The atomic electron affinity of Bi is 0.94 eV. Ti has an atomic electron affinity of 0.076 eV. Mg has no positive atomic electron affinity: its atomic anion is unbound. Co has an atomic electron affinity of 0.66 eV. What is the atomic electron affinity of In? It is 0.38 eV. The atomic electron affinity of Sc is 0.18 eV. The element Cl has an atomic electron affinity of 3.61 eV. The element Cu has an atomic electron affinity of 1.24 eV. The measured atomic electron affinity of Sn is 1.11 eV. The atomic electron affinity of C is 1.26 eV.